{"formula": "CsLiCd₃S₄", "sg": "R3m, #160", "xc": "DFT (r2SCAN)", "net magnetic moment μ [μB/atom]": 0.00}
{"formula": "orthorhombic copper zinc germanium sulfide", "xc": "hybrid DFT (HSE06)", "calculated E_g (direct) [eV]": 1.82, "expt.": "smallest direct gap = 2.38 eV (300 K, electrolyte electroreflectance)"}
{"formula": "KFePO₄", "sg": "Pmn2₁, #31", "xc": "r2SCAN+U+rVV10", "formation energy from the elements [eV atom⁻¹]": -2.25}
{"formula": "AgCdSi₃As₅", "sg": "P1, #1", "xc": "DFT (r2SCAN)", "net magnetic moment μ [μB/atom]": 0.00}
{"formula": "LiPdAu₂Sn₄", "sg": "P6₃mc, #186", "xc": "DFT (r2SCAN)", "net magnetic moment μ [μB/atom]": 0.00}
{"formula": "Y2CoBr2", "sg": "P21/m", "xc": "r2SCAN+rVV10", "largest atomic magnetic moment [μ_B]": 1.57, "unsigned degree of spin polarisation at E_F [%]": 100}
{"formula": "Li₃Ru", "sg": "Cmcm, #63", "xc": "DFT (r2SCAN)", "remark": "the magnetic order is undecided", "largest atomic magnetic moment [μ_B]": 1.38, "net magnetization [T]": 0.24, "unsigned degree of spin polarisation at E_F [%]": 58, "lowest energy among non-FM spin configurations, referenced to FM [meV per magnetic atom]": 0.9}
{"formula": "LiCoN", "sg": "Pmma", "xc": "DFT (r2SCAN)", "net magnetization [T]": 0.00, "unsigned degree of spin polarisation at E_F [%]": 0.0, "lowest energy among non-FM spin configurations, referenced to FM [meV per magnetic atom]": -238.8}
{"formula": "Mg2SnSe4", "sg": "Pnma", "xc": "r2SCAN+rVV10", "density [g/cm3]": 4.59, "energy relative to the most stable decomposition products [meV per atom]": 11, "cohesive energy [eV atom⁻¹]": 3.58}
{"formula": "Ir₂BeSi", "sg": "Fm3̄m, #225", "xc": "DFT (LDA)", "formation energy from the elements [eV atom⁻¹]": -0.69}
{"formula": "TiNiSi", "sg": "F4̄3m, #216", "case": "at 10 GPa", "xc": "DFT (PBEsol)", "lowest zone-center optical phonon frequency (negative if imaginary) [1/cm]": 332.6, "lattice thermal conductivity at 300 K, averaged over x, y and z [W/mK]": 47.20, "lattice thermal conductivity (κ_xx + κ_yy + κ_zz)/3 at 300 K with one isotope per element [W/mK]": 53.51}
{"formula": "LuHSe₂", "sg": "Cmc2₁, #36", "xc": "r2SCAN+D3", "formation energy from the elements [eV atom⁻¹]": -1.29}
{"formula": "Cs2Rh2AuBi2", "sg": "I4/mmm", "xc": "DFT (r2SCAN)", "transport spin polarization (negative if minority spins dominate) [%]": 0.0, "lowest plasma frequency ω_p along any direction [eV]": 1.43, "maximum plasma frequency over all directions [eV]": 2.80, "ρλ product [10⁻¹⁶ Ω m²]": 45.9, "ρ_0λ along the optimal transport axis [10⁻¹⁶ Ω m²]": 34.2, "resistivity–mean free path product along the least favorable axis [10⁻¹⁶ Ω m²]": 146.8}
{"formula": "TaRhCoAl", "sg": "P4mm, #99", "xc": "DFT (r2SCAN)", "density of states N(E) averaged over approximately E_F ± 0.2 eV [states/eV per atom]": 0.590, "average v_F [10⁵ m/s]": 4.552}
{"formula": "TaSbO4", "sg": "Pna21", "xc": "DFT (r2SCAN)", "electron density-of-states effective mass [m_0]": 2.02, "electron effective mass in the lightest direction [m_0]": 0.88, "maximum directional electron effective mass [m_0]": 3.44, "energy of the next band above the CBM at the same k-point, relative to the CBM [eV]": 0.04, "density of states effective mass of holes m_dh [m_0]": 6.05, "hole effective mass in the lightest direction [m_0]": 2.16}
{"formula": "delafossite silver indium oxide", "sg": "R3̄m, #166", "xc": "AM05", "cell volume per atom [Å³/atom]": 15.0, "expt.": "volume = 14.63 Å³/atom (diffraction)"}